PET-OMAD-S (machine-learned potential) run on Ta-Ga compound TaGa₂ (P6/mmm, #191) finished: frequency of the lowest Γ-point optical mode (negative values denote imaginary frequencies) = 79.12 1/cm
HSE run on lead mercury chloride Pb₂HgCl₆ (P-6, #174) finished: theoretical direct band gap = 3.10 eV
PBEsol, Reuss's bound at 300 K run on molybdenum nickel boride Mo₂NiB₂ (Immm, #71) finished: PBEsol Reuss bulk modulus K_R at 300 K = 308.6 GPa
r²SCAN run on DyOF (R-3m) (remark: 4f levels left out) finished: theoretical direct band gap = 5.54 eV
r²SCAN run on YBO₃ (P6₃22, #182) finished: formation energy from the elements = -3.33 eV per atom
GGA-PBEsol run on hexagonal ZnTe (P6₃mc, #186) finished: formation energy from the elements = -0.39 eV per atom; vs lab value: ZnTe (F-43m): formation enthalpy -28.1 kcal/mol (298 K)
r²SCAN run on Zr₃B₂N₂ (R-3m, #166) finished: calculated density = 6.77 g/cm3, signed distance to the hull of all other phases (positive above) = 14 meV atom⁻¹, cohesive energy = 7.12 eV per atom, electronic density of states at the Fermi level N(E_F) = 0.19 per eV per atom
r²SCAN run on rubidium oxide RbO₄ (I422, #97) (remark: the magnetic order is undecided) finished: maximum on-site magnetic moment = 0.22 μB, saturation magnetisation μ_0M_s = 0.11 T, modulus of the electron spin polarization P(E_F) = 100 %, E(lowest non-FM order) − E(FM) = 0.0 meV per magnetic atom
r²SCAN run on sodium chromium selenide NaCrSe₂ (R-3m, #166) finished: average volume per atom = 20.7 A^3/atom; vs lab value: volume 20.34 Å³/atom (4 K, diffraction)
GGA-PBEsol run on calcite LuBO3 (R-3c) finished: C33 = 171.7 GPa, C44 = 69.28 GPa, ν_H = 0.314, aggregate compressional wave velocity V_P = 5.938 km s⁻¹, shear sound speed (polycrystalline) = 3.093 km s⁻¹, Debye temperature derived from elastic moduli = 460.0 K
r²SCAN run on CaNiBN (P4/nmm, #129) finished: r2SCAN electron-phonon resistivity at 300 K in the lowest-resistivity direction = 33.10 micro-ohm cm, resistivity anisotropy ρ_max/ρ_min (r2SCAN) = 12.58, phonon contribution to the resistivity at 77 K (Ziman formula, r2SCAN meta-GGA) = 3.44 micro-ohm cm, temperature coefficient of the phonon-limited resistivity at 300 K = 0.47 % per K, τ_Drude (300 K, r2SCAN) = 17.6 fs, plasma energy ħω_p (r2SCAN) = 2.41 eV
HSE06, on the structure from r2SCAN+rVV10, of the electrons alone, at long wavelengths run on RbSc(SO₄)₂ (C2/m, #12) finished: HSE06 refractive index = 1.557, Δn (HSE06) = 0.042; vs lab value: RbSc(SO4)2 (phase not stated): refractive index 1.548 (single crystal, at 589 nm, least principal value)
r²SCAN run on strontium iron nickel arsenide Sr₂Fe₃NiAs₄ (P-1, #2) finished: maximum on-site magnetic moment = 2.84 μB, saturation magnetisation μ_0M_s = 0.00 T, modulus of the electron spin polarization P(E_F) = 0.0 %, E(lowest non-FM order) − E(FM) = -163 meV per magnetic atom
SCAN run on gallium phosphide GaP (R-3m, #166), neutral vacancy on the P sublattice, +0.75% biaxial (0001) strain, 28-atom supercell, Ga-rich conditions (remark: doubtful: it includes the strain energy of another functional's geometry) finished: E_form = 2.28 eV
r²SCAN run on Sr-Pt-Au compound SrPt₃Au₂ (P6/mmm, #191) finished: formation energy from the elements = -0.56 eV per atom
GGA-PBEsol run on Lu-Y-Bi compound LuYBi₂ (R-3m, #166) finished: resistivity of a square wire of width 8 nm at 300 K = 81.7 micro-ohm cm